According to r2SCAN, Al3NP2 [P3m1, trigonal] (+1.6% biaxial strain parallel to (11-20)) has a lattice strain perpendicular to the (11-20) planes of -1.121 %. According to LDA, D022 TaAl3 has a mean density of states in a window of roughly ±0.2 eV centred on EF of 0.147 states/eV per atom. At the r2SCAN+D4 level, HgSb2S4 [C2/m] shows a closest approach in energy of the top valence band to the next lower band around the VBM of 0.26 eV, a mh* along the lightest direction of 0.34 m_0, a largest principal effective mass of holes of 2.73 m_0, a splitting between the top two valence bands at the VBM of 0.44 eV, an intralayer anisotropy factor of me* (largest/smallest) of 1.9 and a smallest principal electron effective mass in the layer plane of 0.43 m_0. According to LDA, the (11-20) surface of SnSi2Ge3 [P3m1] (6.2 Å film, hydrogen-capped) has a theoretical Eg (direct) of 1.443 eV. According to Boltzmann equation in PET-MAD (on a structure that the potential relaxed and DFT didn't), SrSiS2 [P2_1/m, monoclinic] (temperature: 300) has a mean free path above which phonons carry half of the heat at 300 K (Boltzmann transport, machine-learned potential) of 34.1 nm. At the PBEsol level, B3 AlP ([111] axis strained uniaxially by -1%) shows a mean atomic volume of 20 Å³/atom. According to r2SCAN, Si35BC35N [P31m] has a R(58.4 nm) from TDDFT of 45.1 %, a R(30.4 nm) from TDDFT of 0.82 %, an absorption length at 58.4 nm (TDDFT) of 9.5 nm and an absorption length at 30.4 nm (TDDFT) of 46.5 nm. At the r2SCAN+rVV10 level, Cr2Se2BrCl [Pmm2, orthorhombic] (remark: the magnetic order is undecided) shows a maximum local magnetic moment of 2.89 Bohr magnetons, a saturation magnetization of 0.52 T and a magnetic energy difference ΔE = E_other − EFM (lowest-energy other order) of 0.0 meV per magnetic atom. At the phonons alone in r2SCAN, at 300 K level, Y3Ga2As2 [R-3m, rhombohedral] shows a mean free path of conduction electrons at 300 K with the r2SCAN meta-GGA of 9.4 nm. According to LDA, zinc-blende InP (+0.75% biaxial strain parallel to (001)) has a conduction-band effective mass of 0.03 m_0. In the lab, unstrained InP (F-43m) shows an electron mass of 0.077 m_e (at Γ). At the PBEsol level, fcc La shows a mean density of states in a window of roughly ±0.2 eV centred on EF of 1.856 states/eV per atom and a Fermi velocity averaged over the Fermi surface of 4.340 10⁵ m/s. At the PET-MAD-S 1.6 (machine-learned potential) level, wurtzite AlN [P63mc] (-0.5% biaxial strain in the (10-10) plane) shows an elastic strain energy of 0.647 meV/atom and an average in-plane normal stress (+ tensile, − compressive) of -2.018 GPa. According to PBE, SrLi4CTe [R3m] has a lattice parameter a of 4.265 Å, a lattice parameter c of 24.32 Å, a crystallographic density Dx of 3.316 g/cm³, a nearest-neighbor distance averaged over all atoms of 2.450 Å and a shortest interatomic distance of 2.077 Å. According to r2SCAN, MgB2H6 [R-3, rhombohedral] has a ΔEf of -0.1 eV per atom. At the PBE0@PBE level, CsKF2 [P4/mmm] shows a theoretical Eg of 7.8 eV. At the r2SCAN level, TiSiO4 [I-4, tetragonal] shows a crystallographic density Dx of 1.94 g/cm³, a signed distance to the hull of all other phases (positive above) of 85 meV/atom and an energy of cohesion of 6.54 eV per atom. At the r2SCAN+U level, NiCoF6 [P-1, triclinic] shows a crystallographic density Dx of 4.24 g/cm³ and a signed distance to the hull of all other phases (positive above) of 8 meV/atom. According to r2SCAN, LiPd2H [I4/mmm] has a ρph(300 K) along the best-conducting direction (r2SCAN) of 4.25 μΩ·cm, a resistivity ratio of the least conductive to the most conductive direction at the r2SCAN level of 1.13, a phonon-limited resistivity at 77 K from the Ziman formula (r2SCAN) of 0.67 μΩ·cm, a temperature coefficient of the phonon-limited resistivity at 300 K in r2SCAN of 0.41 % per K, an electron transport lifetime τtr at 300 K (Drude model, r2SCAN) of 24.7 fs and a ħω_p (r²SCAN) of 6.70 eV. According to HSE06, MgInF3 [R-3, rhombohedral] has a theoretical minimum vertical gap between the valence and conduction bands of 3.43 eV. According to PET-OMat-S+D3(BJ) (machine-learned potential), rock-salt BaS [Fm-3m, cubic] (+1.5% biaxial strain parallel to (111)) has a direction-averaged lattice contribution to the thermal conductivity at 300 K of 6.847 W/m-K, a lattice thermal conductivity perpendicular to the c axis at 300 K of 6.880 W/m-K, a c-axis phonon thermal conductivity κph at T = 300 K of 6.781 W/m-K and a directionally averaged lattice thermal conductivity at 300 K without isotope scattering of 6.882 W/m-K. At the PBE level, zinc-blende GaN [F-43m] shows a mean atomic volume of 12 Å³/atom. When GaN (P63mc) is measured, the volume is 11.52 Å³/atom (diffraction). According to PBEsol, TiMoCu2 [P4mm, tetragonal] has a resistivity–mean free path product in the basal plane of 9.570 10⁻¹⁶ Ω m² and a ρλ along the c-axis of 17.75 10⁻¹⁶ Ω m². According to r2SCAN, Li7Cu4Si4 [P-43m] has a plasma energy (minimum over polarisation directions) of 6.23 eV, a planar-surface αs of 21 %, a −Re(ε)/Im(ε) at a wavelength of 532 nm of 3.58, a R(532 nm) of 81 %, a visible light transmission (VLT) at 10 nm film thickness of 78 % and a reflectance difference between polarizations at 532 nm of 0 points. At the PBE level, Ag3GdCl6 [R-3, rhombohedral] shows a mean atomic volume of 45 Å³/atom. At the PBE level, a Li_i (q = 0) center in Sc4AlN5 [R-3m, rhombohedral] (40-atom cell, μi = μi(pure element)) shows an E_f of 2.0 eV. According to HSE06, Th2N2S [P-3m1, trigonal] has a theoretical minimum vertical gap between the valence and conduction bands of 2.59 eV, a crystallographic density Dx of 9.07 g/cm³ and a signed distance to the hull of all other phases (positive above) of -299 meV/atom. As measured, it has a density of 9.04 g/cm³ (Ce2O2S type, X-ray density, X-ray diffraction). According to evGW0, RbInH2 [Cmcm, orthorhombic] has a theoretical Eg of 1.9 eV. At the r2SCAN+rVV10 level, KSiF5·H2O [Cmme, orthorhombic] shows a crystallographic density Dx of 2.62 g/cm³, a signed distance to the hull of all other phases (positive above) of 3 meV/atom and an energy of cohesion of 4.51 eV per atom. At the PBE0@PBE level, wurtzite CdS shows a theoretical Eg (direct) of 2.826 eV. As measured, CdS (P63mc) has a band gap of 2.42 eV (hexagonal). At the PBE level, Hf3VN4 [Pm-3m, cubic] (remark: not the ground state) shows a net magnetic moment μ of 0.3 Bohr magnetons per atom. At the r2SCAN+rVV10 level, Ca6Rh [P-31m] shows a net magnetic moment μ of 0.0 Bohr magnetons per atom. According to r2SCAN, LaOsGe3 [I4mm, tetragonal] has a ħω_p (r²SCAN) of 3.75 eV, a 300 K resistivity of 8-nm-wide square nanowires calculated with the r²SCAN functional of 35.0 μΩ·cm, a phonon-limited electrical resistivity at 77 K from the Ziman formula of 5.63 μΩ·cm, a temperature coefficient of the phonon-limited resistivity at 300 K in r2SCAN of 0.356 % per K, an electron transport lifetime τtr at 300 K (Drude model, r2SCAN) of 10.6 fs and a resistivity ratio of the least conductive to the most conductive direction at the r2SCAN level of 1.8.